Simulation summary

Zr6CrSb2 (space group P-62m) | r2SCAN meta-GGA | maximum ρλ over the transport axes 56.4 ×10⁻¹⁶ Ω m²
CaCl6CrTl (space group P-31c, trigonal) | r2SCAN+U+rVV10 | mean atoms-in-molecules (AIM) charge on Tl 0.80 e | mean atoms-in-molecules (AIM) charge on Ca 1.60 e | mean atoms-in-molecules (AIM) charge on Cr 1.67 e | mean atoms-in-molecules (AIM) charge on Cl -0.68 e
Sc2OsTl (space group P4/mmm) | r2SCAN meta-GGA | formation energy per atom -0.5 eV per atom
CdMg2O4Zn (space group Pmmm, orthorhombic) | optB88-vdW | calculated smallest valence-to-conduction band gap at the same k-point 0.960 eV
Ba3HfTi2O9 (space group P-3m1) | r2SCAN meta-GGA | stiffness matrix element C11 332 GPa | stiffness matrix element C12 102 GPa | stiffness matrix element C13 97.1 GPa | stiffness matrix element C33 333 GPa | stiffness matrix element C44 111 GPa | stiffness matrix element C14 6.2 GPa
Ba3MgO9Sb2 (space group P-3m1, trigonal), at 300 K | r2SCAN meta-GGA | κ_L along a 5.8 W/m·K | κ_lat (b axis) 5.8 W/m·K | κ_ph ∥ c 5.1 W/m·K
HfNbCrN3 (space group C2/c) | r2SCAN meta-GGA | formation energy per atom -1.3 eV per atom
B4TaW3 (space group Pmm2, orthorhombic) | r2SCAN meta-GGA | first-neighbor distance r(B–B) 1.85 angstrom | d_NN(W–B) 2.33 angstrom | d_NN(Ta–B) 2.35 angstrom
K2HfI2Br4 (space group I4/mmm) | r2SCAN+rVV10 | principal EFG component V_zz at the K site 0.45 ×10²¹ V/m² | K-site field-gradient asymmetry parameter 0.00 | abs(C_Q) for K 0.663 MHz | max. NQR freq. (K) 0.332 MHz | principal EFG component V_zz at the Hf site 14.8 ×10²¹ V/m² | Hf-site field-gradient asymmetry parameter 0.00
AgMgScY (space group P4mm, tetragonal) | r2SCAN meta-GGA | wavelength of the dip in reflectivity 480 nm | reflectance at the dip 45 %
amorphous 57.8HfO2-35.3SiO2-7Al2O3 (mol%) | r2SCAN meta-GGA (remark: a learned potential made the glass) | dielectric constant κ (static) 10.355
CaGe4O9 (space group C2, monoclinic) | HSE06 hybrid DFT | calculated minimum direct energy gap 5.17 eV
orthorhombic ScAlO3(100) with a SiO2(001) (P41212) overlayer, fit 2 | r2SCAN+rVV10 with HSE06 band edges | VBO (SiO2 − ScAlO3) -0.793 eV | CBO (SiO2 − ScAlO3) 0.227 eV
Cl4LuNa (space group Pbcn, orthorhombic) | HSE06 hybrid DFT | calculated minimum direct energy gap 6.51 eV | bandgap calculated with spin–orbit coupling (SOC) 6.43 eV
C9H10 (space group P21/c, monoclinic) | r2SCAN+rVV10 | d_NN(C–H) 1.08 angstrom | first-neighbor distance r(C–C) 1.34 angstrom
O4SiTi (space group Pmmm, orthorhombic) | DFT (PBEsol) | lattice parameter a 2.797 angstrom | b 6.261 angstrom | lattice constant c 6.289 angstrom | crystal density 4.220 g/cm³ | average nearest-neighbour interatomic distance 1.836 angstrom | minimum first-shell coordination distance d_min of Ti 1.871 angstrom
Cr3Li3Mn5O16 (space group Cm, monoclinic) | r2SCAN+U | energy above the ground-state hull 12 meV/atom | crystal density 4.30 g/cm³
Ba2GaNPb (space group P21/m, monoclinic) | HSE06 hybrid DFT | calculated bandgap energy 0.0 eV
Li dissolved in Ru at 700 K | r2SCAN meta-GGA | ΔG_seg at grain boundaries -0.569 eV | grain boundary segregation energy for the lowest-energy site -0.836 eV | ΔV per solute atom -1.197 Å3
SrCaIr2Si2 (space group P4mm) | r2SCAN meta-GGA | Im ε_inter at ħω = 3 eV 7.2 | Im ε_inter at ħω = 5 eV 5.6
Fe2CoNi5 (space group Pbam) | r2SCAN meta-GGA | principal EFG component V_zz at the Fe site 0.63 ×10²¹ V/m² | Fe-site field-gradient asymmetry parameter 0.07 | principal EFG component V_zz at the Co site -0.82 ×10²¹ V/m² | Co-site field-gradient asymmetry parameter 0.02 | abs(C_Q) for Co 8.37 MHz | max. NQR freq. (Co) 1.79 MHz
In3Sc4Ti (space group I4/mmm, tetragonal) | r2SCAN meta-GGA | stiffness matrix element C11 144 GPa | stiffness matrix element C12 12.3 GPa | stiffness matrix element C13 67.6 GPa | stiffness matrix element C33 92.0 GPa | stiffness matrix element C44 68.5 GPa | stiffness matrix element C66 16.8 GPa
Ti7TaN8 (space group Fm-3m), at 600 K | r2SCAN meta-GGA | 50% quantile of the κ_L-weighted phonon frequency distribution 108 cm-1 | 90% quantile of the κ_L-weighted phonon frequency distribution 218 cm-1
MgS2Zn (space group P3m1, trigonal), at 300 K | r2SCAN meta-GGA | median free path ℓ of the phonons that carry heat 130 nm | thermal-conductivity-weighted median phonon group velocity 2.7 km/s | τ_median of heat-conducting phonons 42 ps
BaHo2O5Pd (space group P4/mbm, tetragonal) | r2SCAN shifted to the HSE06 gap | refractive index in the long-wavelength limit 2.15 | high-frequency dielectric constant ε_∞ 4.60 | refractive index at 589 nm 2.20 | Δn(λ → ∞) 0.088 | birefringence (λ = 589 nm) 0.107 | Abbe no. 29
Y5MgSe6 (space group C2/m) | r2SCAN meta-GGA | maximum ρλ over the transport axes 29.3 ×10⁻¹⁶ Ω m²
CrNiSi2 (space group P-3m1, trigonal) | r2SCAN meta-GGA | net magnetic moment μ 0.0 Bohr magnetons per atom
beta-O2Sb, carbon incorporated on the oxygen sublattice (CO), site 8f at 0.19 0.45 0.68, in the growth that favours it most | r2SCAN with HSE06 band edges | formation energy (E_F = E_g/2) 5.23 eV
CaHgPb (space group P63/mmc, hexagonal) | r2SCAN meta-GGA | average volume per atom 28 Å^3/atom [experiment: volume = 25.62 Å³/atom (diffraction)]
F7O5V4 (space group P21, monoclinic) | r2SCAN+U | hole effective mass along the b axis 2.7 m₀
HfPt3/diamond(100) Schottky junction | r2SCAN meta-GGA | interfacial energy σ 4.51 J/m^2
TiMnCoPt (space group F-43m) | r2SCAN meta-GGA | electron occupation of the 5d subshell per platinum atom 8.9 | mean energy of the filled platinum 5d states measured from the Fermi level -4.56 eV